DFT results

crystal  space group  system  method  remark  result  lab value
CaGdLiS3  C2/m, monoclinic  -  r2SCAN  -  E_above_hull 40 meV/atom; cohesive energy 4.92 eV/atom; ρ 3.85 g/cm^3  -
ordered In0.5Al0.5PSe4  P222, orthorhombic  -  r²SCAN+rVV10 shifted to the HSE06 gap  -  calculated absorption onset relative to the band gap 0.25 eV; direct absorption onset at α = 10 μm⁻¹ 3.14 eV; direct optical absorption coefficient α at λ = 589 nm 0.00 per μm; ideal solar cell efficiency for a 0.5 μm thick absorber with direct absorption only 5.4 %  -
SbSc2  P4/nmm, tetragonal  elements: metals  r2SCAN  -  lowest E_f (antisite pair) 4.15 eV  -
ordered BeSn0.5Ge0.5P2  I-4, tetragonal  -  LAK  doubtful: it includes the strain energy of another functional's geometry  E_form -0.29 eV/atom  -
Na4NiO6Ru  C2, monoclinic  -  r²SCAN+U  -  magnetization M 0.00 Bohr magnetons per atom  -
AcAg2F6  C2/m  -  r2SCAN  -  Ag 4d projected DOS at the Fermi level (states/eV per Ag atom) 0.94; Ac 6d projected DOS at the Fermi level (states/eV per Ac atom) 0.019; Ac 5f projected DOS at the Fermi level (states/eV per Ac atom) 0.009; F 2p projected DOS at the Fermi level (states/eV per F atom) 0.15  -
Au4SnSr  F-43m, cubic  -  HSE06  -  calculated energy band gap 0.00 eV  -
CsKAs2O4  C2  -  SevenNet-0 (machine-learned potential)  -  lowest zone-center optical phonon frequency (negative if imaginary) 41.32 cm^-1  -
Cu3F2O2  P21/c, monoclinic  -  r2SCAN  -  Cu RMS displacement per axis at 0 K 0.043 angstrom; O RMS displacement per axis at 0 K 0.053 angstrom; F RMS displacement per axis at 0 K 0.066 angstrom  -
C9H5N  P-1  at 1 GPa  r²SCAN+rVV10  -  cell volume per atom 9.9 Å³ per atom  C9H5N (P-1) at ambient pressure: volume = 11.57 Å³/atom (173 K, diffraction)
Si2Te  Cmcm, orthorhombic  -  r²SCAN+rVV10  -  mean Si Bader volume 19.2 Å3; mean Te Bader volume 39.2 Å3  -
Pd2AgZn9  P4/mmm  -  r2SCAN  -  bulk modulus 120 GPa  -
AgAuNa2Te2  P-6m2, hexagonal  -  r²SCAN+rVV10  -  E_form -0.58 eV/atom  -
Ba6RhIn2  P21/c  -  r2SCAN  -  magnetization M 0.33 Bohr magnetons per atom  -
nickel tellurite  Pnma, orthorhombic  -  r²SCAN+U  -  ρ 6.63 g/cm^3; E_compound − E_competing phases 44 meV/atom  -
BCa2HN2  Pnma, orthorhombic  holes  r²SCAN+SOC  -  maximum S²σ/τ at 600 K 24 ×10¹⁰ W/(m K² s); maximum S²σ/τ at 900 K 32 ×10¹⁰ W/(m K² s)  -